First-principles data

When trigonal CsAgAl<sub>2</sub>Br<sub>8</sub> in P-3 is calculated with r2SCAN, the E<sub>g</sub> (r2SCAN, no SOC) is 3.74 eV.
We ran r2SCAN on CaMg2F6 in C2/m and found that its rms displacement of Ca along the a axis at 298 K is 0.131 Å, its √⟨u_b²⟩ of Ca at 298 K is 0.085 Å, its rms displacement of Ca along c at 298 K is 0.084 Å, its rms displacement of Mg along the a axis at 298 K is 0.084 Å, its √⟨u_b²⟩ of Mg at 298 K is 0.079 Å and its rms displacement of Mg along c at 298 K is 0.090 Å.
We ran r2SCAN on monoclinic YScN<sub>2</sub> in C2 (+2% biaxial strain in the (010) plane) and found that its longest Y–X distance (X = first-shell neighbor) is 2.457 Å and its ε<sub>zz</sub> (z normal to the (010) plane) is -0.905 %.
We ran r2SCAN on tetragonal Sr<sub>2</sub>BiF<sub>2</sub> in I4/mmm and found that its shear modulus G is 23.0 GPa, its elastic modulus (E) is 59.3 GPa, its Poisson's ratio σ is 0.29, its density ρ is 5.89 g/cm^3, its B is 46.4 GPa and its universal anisotropy index A^U is 0.18.
Experimentally, KF (Fm-3m) has a formation enthalpy of -568.7 kJ/mol, or -2.947 eV/atom (298 K, thermochemical table). When B2 potassium fluoride is calculated with PBEsol, the formation enthalpy is -2.63 eV/atom.
When tetragonal La<sub>2</sub>RhPt<sub>3</sub>Zn<sub>4</sub> in P-4m2 is calculated with r2SCAN, the 11 component of the elastic stiffness tensor in Voigt notation is 147 GPa, the 12 component of the elastic stiffness tensor in Voigt notation is 86.9 GPa, the 13 component of the elastic stiffness tensor in Voigt notation is 111 GPa, the 33 component of the elastic stiffness tensor in Voigt notation is 158 GPa, the 44 component of the elastic stiffness tensor in Voigt notation is 16.5 GPa and the 66 component of the elastic stiffness tensor in Voigt notation is 23.2 GPa.
We ran r²SCAN+rVV10 on GeSb2S4 in R-3m and found that its mean density of states in a window of roughly ±0.2 eV centred on E<sub>F</sub> is 0.348 states/eV per atom and its ΔE (vs. I-4m2 phase) is 90.08 meV per atom.
We ran r²SCAN+rVV10 on monoclinic Ba<sub>19</sub>In<sub>9</sub>N<sub>9</sub>(11-1) surface in C2/m (Ba termination above BaIn, Ba and In) and found that its mean tensile surface stress (τ<sub>11</sub> + τ<sub>22</sub>)/2 is 0.4 N/m.
We ran r2SCAN on tetragonal CaCo<sub>2</sub>Ge<sub>2</sub>(103) surface in I4/mmm (Co termination above Ge) and found that its mean tensile surface stress (τ<sub>11</sub> + τ<sub>22</sub>)/2 is -0.6 N/m.
We ran r2SCAN on rhombohedral InGaO<sub>3</sub> in R-3 (at 300 K) and found that its median phonon mean free path for heat conduction is 93 nm, its κ-weighted median phonon speed is 3.5 km s⁻¹ and its median relaxation time τ of the heat carriers is 22 ps.
When hexagonal ZrTi<sub>2</sub>(10-11) surface in P6/mmm is calculated with LDA, the surface formation energy is 2.08 J/m².
When tetragonal potassium hexachloroplatinate(IV) in I4/m is calculated with r²SCAN+rVV10, the average electron effective mass is 0.69 m_0.
When monoclinic Ba<sub>8</sub>ZnGe<sub>2</sub> in C2/m is calculated with r2SCAN, the 44 component of the elastic stiffness tensor in Voigt notation is 11.8 GPa, the 55 component of the elastic stiffness tensor in Voigt notation is 9.0 GPa, the 66 component of the elastic stiffness tensor in Voigt notation is 13.4 GPa, the 15 component of the elastic stiffness tensor in Voigt notation is -2.1 GPa, the 25 component of the elastic stiffness tensor in Voigt notation is -1.8 GPa and the 35 component of the elastic stiffness tensor in Voigt notation is -0.9 GPa.
When Ca5Ta4O15 in P-3c1 is calculated with r2SCAN, the electron polaron level depth (E<sub>CBM</sub> − ε<sub>pol</sub>) is 1.33 eV, the E<sub>ST</sub> (electron) is 0.47 eV and the Ta-site electron polaron level below the conduction band edge is 1.33 eV.
We ran r2SCAN on Ba3GaAlGe2 in Imm2 and found that its gallium electric field gradient (V<sub>zz</sub>) is -3.43 ×10²¹ V/m², its gallium electric field gradient (EFG) asymmetry parameter is 0.01, its abs(C<sub>Q</sub>) for Ga is 14.2 MHz, its max. NQR freq. (Ga) is 7.09 MHz, its aluminum electric field gradient (V<sub>zz</sub>) is -0.88 ×10²¹ V/m² and its aluminum electric field gradient (EFG) asymmetry parameter is 0.64.
We ran r2SCAN on tetragonal CsSr<sub>2</sub>Nb<sub>3</sub>O<sub>10</sub> in P4/mmm and found that its electron effective mass in the ab plane is 0.30 m_0.
We ran r2SCAN on orthorhombic Ga<sub>3</sub>Al<sub>3</sub>N<sub>5</sub>As in Pmm2 and found that its unit cell dimension a is 3.274 Å, its b lattice parameter is 3.283 Å, its c is 13.89 Å, its density ρ is 4.841 g/cm^3 and its mean nearest-neighbour distance is 1.971 Å.
We ran HSE06 with spin–orbit coupling on p-type carriers in tetragonal SrZnCl<sub>4</sub> in I4<sub>1</sub>/a and found that its Seebeck coefficient S at T = 900 K and doping concentration 1e+18 cm⁻³ is 810 μV K⁻¹, its Seebeck coefficient S at T = 900 K and doping concentration 1e+19 cm⁻³ is 612 μV K⁻¹, its Seebeck coefficient S at T = 900 K and doping concentration 1e+20 cm⁻³ is 414 μV K⁻¹ and its Seebeck coefficient S at T = 900 K and doping concentration 1e+21 cm⁻³ is 217 μV K⁻¹.
When a two-dimensional crystal of Ni<sub>3</sub>GaTe<sub>2</sub> (two layers, turned 180°, Te over Ga) is calculated with r²SCAN+rVV10, the electron work function is 4.42 eV.
When p-type carriers in monoclinic TlNbOBr<sub>4</sub> in C2 is calculated with HSE06 with spin–orbit coupling, the peak relaxation-time-normalized power factor at 300 K is 4.6 ×10¹⁰ W/(m K² s), the peak relaxation-time-normalized power factor at 600 K is 15 ×10¹⁰ W/(m K² s) and the peak relaxation-time-normalized power factor at 900 K is 26 ×10¹⁰ W/(m K² s).
We ran r2SCAN on tetragonal Ca<sub>3</sub>La<sub>5</sub> in P4/mmm and found that its total magnetic moment per atom is 0.00 μ_B/atom.
When monoclinic BeHgS<sub>2</sub> in Cm is calculated with PBEsol, the computed energy band gap is 1.12 eV.
We ran HSE06 on trigonal Ni<sub>2</sub>MnF<sub>6</sub> in P-31m and found that its maximum absolute site-projected moment within Mn spheres is 4.30 μ_B and its maximum absolute site-projected moment within Ni spheres is 1.75 μ_B.
When rhombohedral Li<sub>3</sub>TlCl<sub>6</sub> in R3 is calculated with r²SCAN shifted to the HSE06 gap, the direct-transition absorption onset at α = 1 × 10⁴ cm⁻¹ is 3.59 eV, the computed absorption onset energy minus bandgap is 0.07 eV, the direct-transition absorption onset at α = 10 × 10⁴ cm⁻¹ is 3.75 eV, the optical absorption coefficient for vertical transitions at a wavelength of 589 nm is 0.00 per μm and the ideal solar cell efficiency for a 0.5 μm thick absorber with direct absorption only is 0.9 %.
We ran r2SCAN on tetragonal Sc<sub>3</sub>FeCo<sub>2</sub> in P4/mmm and found that its unscreened intraband plasma energy is 4.66 eV, its smallest principal Drude plasma energy ħω_p is 4.31 eV, its lowest plasmon energy is 13.75 eV, its solar absorptance of an opaque sample is 49 %, its visible light transmittance of a 10 nm film is 28 % and its hyperbolic bandwidth is 0.00 eV.
We ran r2SCAN on rhombohedral Zr<sub>2</sub>FeNiSb<sub>2</sub> in R3m and found that its electron Fröhlich coupling constant is 0.328, its conduction-band polaron binding energy is 12 meV, its electron polaron effective mass is 0.97 m_0, its hole Fröhlich parameter α<sub>h</sub> is 0.364, its binding energy of the hole polaron is 13 meV and its polaron mass for holes is 1.2 m_0.
When cubic MgInBi(110) surface in F-43m (5.0 Å film) is calculated with r2SCAN, the valence band maximum below the vacuum level is 3.74 eV.
We ran r²SCAN+rVV10 on rhombohedral thallium indium diselenide in R-3m and found that its a-axis lattice thermal conductivity at 300 K (r2SCAN, phonon BTE) is 1.16 W/mK, its lattice thermal cond. κ<sub>latt</sub> ∥ b (T = 300 K, r2SCAN, Boltzmann eq.) is 1.16 W/mK, its κ<sub>ph</sub> ∥ c (300 K, BTE, r2SCAN) is 0.81 W/mK, its phonon MFP at 50% of cumulative κ<sub>L</sub> at 300 K from the Boltzmann transport equation with r2SCAN is 3.2 nm, its direction-averaged phonon thermal conductivity of the isotopically pure crystal at 300 K from the Boltzmann transport equation with r2SCAN is 1.05 W/mK and its proportion of heat-carrying phonon scattering due to four-phonon interactions in an r2SCAN BTE calculation at 300 K is 16.3 %.
We ran r²SCAN+rVV10 on tetragonal Cs<sub>3</sub>Tl<sub>2</sub>Br<sub>5</sub>Cl<sub>2</sub> in I4/mmm and found that its D(E<sub>F</sub>) is 0.17 per eV per atom.
We ran r2SCAN on monoclinic Hf<sub>2</sub>GaGe in P2<sub>1</sub>/m and found that its unscreened intraband plasma energy is 4.03 eV, its smallest principal Drude plasma energy ħω_p is 3.07 eV, its lowest plasmon energy is 17.45 eV, its solar absorptance of an opaque sample is 49 %, its visible light transmittance of a 10 nm film is 25 % and its hyperbolic bandwidth is 0.00 eV.
We ran LDA on trigonal HgGeSe in P3m1 and found that its bulk elastic modulus is 53 GPa.
We ran rSCAN on orthorhombic HfZrO<sub>2</sub>Se<sub>2</sub> in Pmm2 and found that its mean atomic volume is 19.8 Å3/atom.